How well do first-principles methods describe cubic pyrochlore Cd2Re2O7?

Band gap. Calculations give 0.00 eV with HSE06+D3, 0.00 eV with optB88-vdW, 0.00 eV with PBE0, 0.00 eV with r²SCAN, corrected for spin-orbit coupling, 0.00 eV with r²SCAN, 0.00 eV with revTPSS, 0.00 eV with HSE, 0.00 eV with HSE06, corrected for spin-orbit coupling, 0.00 eV with RPBE, 0.00 eV with r²SCAN+rVV10, 0.00 eV with GGA-PBEsol, 0.00 eV with vdW-DF3-opt2, 0.00 eV with GGA-PBE and 0.00 eV with LDA. In the lab it is 0 eV (pyrochlore, a metal, no gap).

Debye temperature. Calculations give 419 K with revPBE, 460 K with r²SCAN+rVV10, 461 K with B3LYP, 415 K with revPBE+D3, 461 K with r²SCAN+D3, 411 K with vdW-DF2, 427 K with BEEF-vdW, 418 K with RPBE and 460 K with r²SCAN. Measurements give 458 K and 485 K (alpha-pyrochlore, calorimetric, from low-temperature heat capacity).

Lattice constant a. Calculations give 10.21 Å with r²SCAN+D3, 10.21 Å with HSE, 10.15 Å with HSE06+D3, 10.13 Å with LDA, 10.23 Å with r²SCAN, 10.13 Å with HSEsol, 10.27 Å with GGA-PBEsol, 10.2 Å with r²SCANh, 10.21 Å with PBE0, 10.23 Å with r²SCAN+D4, 10.22 Å with MS2, 10.16 Å with r²SCAN0 and 10.2 Å with r²SCAN+rVV10. Measurements give 10.226 Å (cubic pyrochlore, 300 K, powder X-ray diffraction) and 10.223 Å (α-pyrochlore).